First-principles data

formula; symmetry; system; method; remark; result; experiment
ordered Mg0.5Cd0.5Te; R3m; Cd self-interstitial (Cd_i), growth conditions most conducive to defect formation; r2SCAN+rVV10 with HSE06 band edges; further charges may be stable; "E_f(q = +2, EF = E_VBM) -0.91 eV; E_f(q = +1, EF = E_VBM) 0.65 eV; E_f(q = 0, EF = E_VBM) 2.38 eV"; -
Cs3Cd2VS6; C2/c; -; r2SCAN+rVV10; -; average volume per atom 31.8 A^3/atom; -
moncheite (PtTe2); -; (0001)-plane biaxial strain: -2%; HSE06; -; computed bandgap 0.00 eV; PtTe2 (layered 1T, P-3m1): band gap = 0.5 eV (monolayer, scanning tunneling spectroscopy)
a-Ge13As42Te25Se20; -; -; r2SCAN+rVV10; "a learned potential made the glass; this method failed its lab check; its conductivities tend to be low"; "thermal conductivity (Allen-Feldman, 100 K) 0.133 W/(m K); thermal conductivity (Allen-Feldman, 150 K) 0.139 W/(m K); thermal conductivity (Allen-Feldman, 200 K) 0.142 W/(m K); thermal conductivity (Allen-Feldman, 250 K) 0.143 W/(m K); thermal conductivity (Allen-Feldman, 400 K) 0.145 W/(m K); thermal conductivity (Allen-Feldman, 500 K) 0.145 W/(m K)"; -
Sn4S3SeTe4; Cm; neutral Sn vacancy (site 3 of 3), 48-atom cell, from the pure elements; optB88-vdW; doubtful: it includes the strain energy of another functional's geometry; defect formation enthalpy ΔHf 0.98 eV; -
MoRu3; Pmmn; -; r2SCAN; -; "perceptual lightness L* 84; CIE 1976 a* coordinate 0.00; colour coordinate b* -2; CIE 1976 a,b chroma 2"; -
BaxSr1−xS3 (x = 0.233); P-421m; random alloy; HSE06; -; computed bandgap 2.55 eV; -
Mg6ZrO8; Fm-3m; Zr self-interstitial (Zr_i); HSE06; "further charges may be stable; The perfect crystal gains by a distortion that a defect or a carrier set off in another calculation, so it is probably unstable at 0 K, and these numbers are for the undistorted form"; "transition level ε(4+/3+) measured from the VBM 4.17 eV; transition level ε(4+/3+) measured down from the CBM 2.04 eV; transition level ε(3+/2+) measured from the VBM 4.84 eV; transition level ε(3+/2+) measured down from the CBM 1.37 eV; transition level ε(2+/+) measured from the VBM 5.42 eV; transition level ε(2+/+) measured down from the CBM 0.79 eV"; -